Electron affinity
- B: 0.28 eV
- C: 1.26 eV
- N: no stable anion
- O: 1.46 eV
- F: 3.40 eV
- Ne: no stable anion
- Na: 0.55 eV
- Mg: no stable anion
- Al: 0.43 eV
- Si: 1.39 eV